Computed values

| formula | symmetry | case | method | remark | Sommerfeld coefficient γ [mJ/(mol K²)] | observed |
|---|---|---|---|---|---|---|
| RhLaPF | P4/nmm, No. 129 | - | PBEsol+DMFT | - | 4.256 | - |
| Hf2NiGa | P4/mmm | - | PBEsol+DMFT | - | 8.936 | - |
| Ga2Ir2Fe2NbZr | P-4m2, No. 115 | - | PBEsol+DMFT | - | 23.824 | - |
| YCo | P63/mmc | - | PBEsol+DMFT | - | 15.868 | - |
| Ti-Ta compound TiTa | P21/m, No. 11 | - | PBEsol+DMFT | - | 7.414 | - |
| CsCl-type cobalt monosilicide (CoSi) | Pm-3m, No. 221 | -2.25% isotropic strain within the (001) plane | PBEsol+DMFT | - | 8.422 | CoSi (P213): Sommerfeld coefficient = 1 mJ/(mol K²) (at a low temperature, from the heat capacity, on a single crystal) |
| V-Al compound V2Al | I4/mmm, No. 139 | - | PBEsol+DMFT | - | 8.091 | - |
| delta′-dititanium nitride (Ti2N) | I41/amd, No. 141 | - | PBEsol+DMFT | - | 3.669 | - |
| Ca-Ru-Zn compound CaRuZn | Imma, No. 74 | - | PBEsol+DMFT | - | 4.470 | - |
| Ru2PO5 | I41/amd, No. 141 | - | PBEsol+DMFT | doubtful: the k-mesh, or the interpolation on it, may be too coarse | 2.536 | - |
| CoSi2Al6 | P-62m, No. 189 | - | PBEsol+DMFT | - | 4.302 | - |
| LaNiO3 | Imma | - | PBEsol+DMFT | - | 9.380 | LaNiO3 (R-3c): Sommerfeld coefficient = 11.7 mJ/(mol K²) (on a single crystal) |
| CaPdSi (calcium palladium silicide) | P4/nmm, No. 129 | - | PBEsol+DMFT | - | 4.110 | - |
| Mg-Ti compound MgTi5 | P-6m2, No. 187 | - | PBEsol+DMFT | - | 13.662 | - |
| Sc3HfZr2Ni6 | C2/m | - | PBEsol+DMFT | - | 28.14 | - |
| PbVS3 (lead vanadium sulfide) | Cmc21, No. 36 | using the BaVS3 cell parameters | PBEsol+DMFT | - | 29.235 | - |
| MoSe2 | P21/m | -1.2% biaxial strain in the (001) plane | PBEsol+DMFT | - | 1.425 | - |
| NiSiGe | Pmn21, No. 31 | using the PtSiGe cell parameters | PBEsol+DMFT | - | 3.450 | - |
| Sn2MoSe2Te4 | P3m1 | - | PBEsol+DMFT | - | 8.874 | - |
| Ir3Rh3Al8 | Pm | - | PBEsol+DMFT | - | 17.08 | - |
| Co-Ir compound CoIr3 | P4/mmm, No. 123 | - | PBEsol+DMFT | - | 16.444 | - |
| HfZrTi2As2 | Cmmm | - | PBEsol+DMFT | - | 7.908 | - |
| Mn-Co compound MnCo5 | P4/mmm, No. 123 | - | PBEsol+DMFT | - | 58.956 | - |
| La-Pd compound La3Pd2 | I4/mmm, No. 139 | - | PBEsol+DMFT | - | 13.555 | - |
| CoPt2Ni | - | (100) film, about 9 Å thick ({110} on the underlying tetragonal axes), with Sn for the outermost Pt | PBEsol+DMFT | - | 58.24 | - |
| Ru-Ag-Co compound Ru2Ag2Co | R3m, No. 160 | - | PBEsol+DMFT | - | 24.990 | - |
| HfTiVTe6 (hafnium titanium vanadium telluride) | P3m1, No. 156 | +1.6% isotropic strain within the (0001) plane | PBEsol+DMFT | - | 41.067 | - |
| Zr-Ti-V-Pd compound ZrTiV2Pd12 | I4/mmm, No. 139 | - | PBEsol+DMFT | - | 143.92 | - |
| Ir-Pt-Ni-Al compound IrPt2NiAl4 | Fmm2, No. 42 | - | PBEsol+DMFT | - | 5.496 | - |
| D019 GaFe3 | - | -2% isotropic strain within the (0001) plane | PBEsol+DMFT | - | 74.00 | - |
| Fe3NiSi4 | R3 | at 7.5 GPa | PBEsol+DMFT | - | 32.728 | - |
| Rh2InP (rhodium indium phosphide) | Pmmn, No. 59 | - | PBEsol+DMFT | - | 2.764 | - |